DFT results

Q: What does r²SCAN give for TiO2-II (Pbcn, #60)?
A: The average volume per atom is 10.3 Å³ per atom.
Experimentally, TiO2 (P42/mnm) has a volume of 10.40 Å³/atom (diffraction).

Q: What does r²SCAN+rVV10 give for UMnSiN (P4/nmm, #129)?
A: The maximum magnetic moment on an individual atom is 2.64 μ_B, the magnetic polarization J is 0.79 T, the abs((N_↑ − N_↓)/(N_↑ + N_↓)) at E_F is 16 % and the energy by which FM order is favored over the best competing order is 5.9 meV per magnetic atom.

Q: What does rev-vdW-DF2 give for Heusler TiCu2In (Fm-3m)?
A: The theoretical bandgap is 0.00 eV.

Task: estimate the a learned potential, quasi-harmonic to first order, on a structure that the potential relaxed and DFT didn't result for SrAu4Cd2 (I4/mmm, #139).
Answer: direction-averaged linear CTE at 300 K (MLIP) 18.2 ×10⁻⁶ K⁻¹, thermodynamic Grüneisen parameter at 300 K computed with a machine-learned interatomic potential 2.59, α_V K_T (300 K, ML potential) 5.18 MPa/K, a-axis CTE at 300 K (MLIP) 15.8 ×10⁻⁶ K⁻¹, linear thermal expansivity parallel to b at T = 300 K (machine-learned force field) 15.8 ×10⁻⁶ K⁻¹ and coefficient of linear thermal expansion parallel to c at 300 K (machine learning force field) 22.8 ×10⁻⁶ K⁻¹